Simulation summary

* krauskopfite (BaSi2O4(OH)2·2H2O), (010) slab, H (out of OH) termination above O, H, O (out of OH) and H: r²SCAN surface energy 0.34 J m⁻²
* C49 hafnium digermanide, In in dilute solid solution: r²SCAN (remark: it replaces Ge) enthalpy of solution at saturation 0.33 eV, ΔV 5.1 Å³ per solute atom
* hcp cobalt: r²SCAN largest atomic spin magnetic moment 1.795 μ_B [experiment: ordered moment = 1.71 μB (powder, for Co)]
* amorphous tantalum hafnium scandium oxide (Hf/(Ta+Hf+Sc) = 0.36, Sc/(Ta+Hf+Sc) = 0.27): r²SCAN+rVV10 (remark: a learned potential made the glass) harmonic phonon specific heat at 100 K 0.133 kJ/(kg K), harmonic phonon specific heat at 150 K 0.200 kJ/(kg K), harmonic phonon specific heat at 200 K 0.253 kJ/(kg K), harmonic phonon specific heat at 250 K 0.293 kJ/(kg K), harmonic phonon specific heat at 300 K 0.323 kJ/(kg K), harmonic phonon specific heat at 400 K 0.361 kJ/(kg K)
* SmIr4B4 in P42/n: r²SCAN color coordinate L* 75, color coordinate a* -1, colour coordinate b* 3, chroma in the CIE L*a*b* colour space 3
* BaSnTe3 in C2/m: r²SCAN+rVV10 distance to the convex hull 97 meV atom⁻¹, cohesive energy 3.54 eV per atom, crystallographic density D_x 5.48 g/cm3, formation enthalpy with spin-orbit coupling -0.898 eV per atom
* MnAl8B18 in R-3m, double counting: following, bands: r2scan, kelvin: 600: r²SCAN+DMFT at 600 K relative DMFT spectral weight of the magnetic ions at the poorer gap edge (taken as 0 for no gap or a gap set by a wide band) 0.00 %
* PdS5 in C2/m: GGA-PBEsol (remark: doubtful: the gap is so narrow that the bands may be inverted) hole effective mass (harmonic mean over directions) 0.200 m0